crystal	space group	system	method	remark	result	measured
HfGeTe	P4/nmm, No. 129	-	r²SCAN+rVV10	-	average volume per atom 21.1 Å3/atom	volume = 21.22 Å³/atom (diffraction)
N3Cl (chlorine azide)	Cmc21, No. 36	at 4 GPa	HSE06+D3	-	average volume per atom 14.4 Å3/atom	-
Sn in place of Ge or Si at the interface of Ge on Si0.25Ge0.75(001)	-	1.59×10¹⁴ per cm²	r2SCAN meta-GGA	the alloy is an ordered stand-in	interfacial segregation energy relative to bulk Si0.25Ge0.75 -0.02 eV; E_seg (from bulk Ge) -0.01 eV; dopant energy in bulk Ge relative to bulk Si0.25Ge0.75 -0.01 eV; shift of ΔEv and ΔEc (Ge − Si0.25Ge0.75) 0.00 eV	-
FeCs2BrF6	I4/mmm, No. 139	-	PBEsol+DMFT	-	largest long-lived d-shell local moment in the paramagnetic state 4.792 Bohr magnetons; highest instantaneous on-site magnetic moment of the d electrons 4.812 Bohr magnetons	-
MnNiO2F2	P2/c, No. 13	-	r²SCAN+U	-	maximum local moment m_max 2.51 Bohr magnetons; μ0M 0.00 T; ferromagnetic stabilization energy relative to the lowest competing magnetic order -18 meV per magnetic atom	-
ScYN2	R-3m, No. 166	neutral Y vacancy (V_Y), 28-atom cell	WC	doubtful: the moment doesn't fit the electron count, so bands are partly filled on this k-mesh	calculated largest energy gap near the Fermi level 0.528 eV; calculated energy separation between the highest filled and lowest empty states 0.000 eV	-
PrAs2 (praseodymium diarsenide)	P21/c, No. 14	-	r2SCAN meta-GGA	-	Pugh ratio (K/G) 1.57; longitudinal wave velocity 4.45 km/s; shear-wave speed cs 2.61 km/s; average sound velocity 2.89 km/s; Debye temperature 296 K; minimum lattice thermal conductivity 0.64 W/mK	-
Cr3Mg2YS8	R-3m, No. 166	-	r²SCAN+SOC	-	magnetocrystalline anisotropy constant -0.068 MJ/m³; magneto-crystalline anisotropy energy E_MCA -0.040 meV per magnetic atom	-
Si	Ia-3	+1.5% biaxial strain in the (110) plane, other dimensions held	r2SCAN meta-GGA	-	E_strain 5.812 meV/atom; ⟨σ∥⟩ (tension positive) 3.311 GPa	-
Al2CuPt3	P3m1, No. 156	on the lattice of Ni3CuAl2	MACE-MPA-0 (machine-learned potential)	-	C44 115.2 GPa; polycrystalline Poisson's ratio ν (Hill average) 0.368; longitudinal sound velocity vl (polycrystalline) 6.313 km/s; shear sound speed (polycrystalline) 2.884 km/s; elastic-constant Debye temperature TD 420.7 K	-
Rb3PaF8	I4/mmm	-	r2SCAN meta-GGA	-	4p orbital population per Rb atom (occupied states) 6.0; Rb 4p-band center vs. VBM (occupied states) -6.51 eV; 6d orbital population per Pa atom (occupied states) 1.3; Pa 6d-band center vs. VBM (occupied states) -2.36 eV; 5f orbital population per Pa atom (occupied states) 1.3; Pa 5f-band center vs. VBM (occupied states) -1.33 eV	-
BiTe2	C2/m, No. 12	-	r²SCAN+SOC	The undoped crystal's own electrons and holes change the coefficient by 10 μV/K or more up to 10¹⁹ per cm³ at 300 K, up to 10¹⁹ at 600 K and up to 10²⁰ at 900 K, and the second set's often at heavier doping and lower temperature too. Those values hang on the gap, and on giving electrons and holes the same relaxation time. r2SCAN usually makes a gap too narrow. HSE06 gives these bands a gap of 0.15 eV	intrinsic electrical conductivity in the most conductive direction divided by the relaxation time at room temperature 0.91 ×10¹⁸ per Ω m s; intrinsic electrical conductivity in the most conductive direction divided by the relaxation time at 600 K 3.6 ×10¹⁸ per Ω m s; intrinsic electrical conductivity in the most conductive direction divided by the relaxation time at 900 K 8.0 ×10¹⁸ per Ω m s; undoped σ/τ along the second-best conducting axis at room temperature 0.38 ×10¹⁸ per Ω m s; undoped σ/τ along the second-best conducting axis at 600 K 1.9 ×10¹⁸ per Ω m s; undoped σ/τ along the second-best conducting axis at 900 K 5.1 ×10¹⁸ per Ω m s	-
SnHgRb2Te4	I-42m, No. 121	-	r2SCAN meta-GGA	-	average volume per atom 37.4 Å3/atom	volume = 35.31 Å³/atom (100 K, diffraction)
TbTlS2	R-3m, No. 166	-	r²SCAN+rVV10	-	average volume per atom 25.9 Å3/atom	-
P42/nmc HgI2(001) on I4/mmm Ca4P2O(001)	-	-	r²SCAN+rVV10 with HSE06 band edges	-	valence band offset Ev(film) − Ev(substrate) -0.738 eV; conduction band offset Ec(film) − Ec(substrate) -1.00 eV	-
PtRh6Mo2	C2/m, No. 12	-	r2SCAN meta-GGA	-	CIELAB lightness L* 88; a* coordinate in CIELAB color space 0.00; CIE b* 0.00; C* (CIELAB color) 0.00	-